DFT results

## KCd4P3 (No. 166)
hybrid DFT (HSE06) results
calculated min. direct gap: 0.62 eV
calculated E_g (with SOC): 0.60 eV

## brannerite-type ZnV2O6
hybrid DFT (HSE06) results
calculated min. direct gap: 3.85 eV
calculated E_g (with SOC): 3.82 eV
experimental value: smallest direct gap 2.6 eV (powder, diffuse reflectance), band gap 2.09 eV (powder, diffuse reflectance)

## Li2(NH3)Te (No. 14)
vdW-DF3-opt2 results
calculated min. direct gap: 2.46 eV

## MgVSi2O6 (No. 15)
r²SCAN+U results
calculated min. direct gap: 2.22 eV

## Sc4Ti3O12 (No. 2)
hybrid DFT (HSE06) results
calculated min. direct gap: 4.53 eV
calculated E_g (with SOC): 4.53 eV

## Gd6IrCl10 (No. 2)
r²SCAN+rVV10 results
calculated min. direct gap: 0.28 eV
calculated E_g (with SOC): 0.18 eV

## Mn2VO6 (No. 136)
r²SCAN+U results
calculated min. direct gap: 0.50 eV

## Np2SnCl8 (No. 12)
hybrid DFT (HSE06) results
calculated min. direct gap: 3.13 eV

## Rb3NbPoSe3 (No. 160)
hybrid DFT (HSE06) results
calculated min. direct gap: 2.44 eV
calculated E_g (with SOC): 1.99 eV
calculated spin-orbit-corrected direct band-gap energy: 1.99 eV

## Ba2ScRuO6 (No. 225)
hybrid DFT (HSE06) results
calculated min. direct gap: 2.15 eV

## PbGa2I6 (No. 146)
hybrid DFT (HSE06) results
calculated min. direct gap: 3.02 eV
D_calc: 4.18 g cm⁻³
formation energy ΔE_cp relative to the most competing phases: -28 meV per atom

## Ra2MgUO6 (No. 225)
hybrid DFT (HSE06) results
calculated min. direct gap: 3.87 eV
calculated E_g (with SOC): 3.51 eV
calculated spin-orbit-corrected direct band-gap energy: 3.51 eV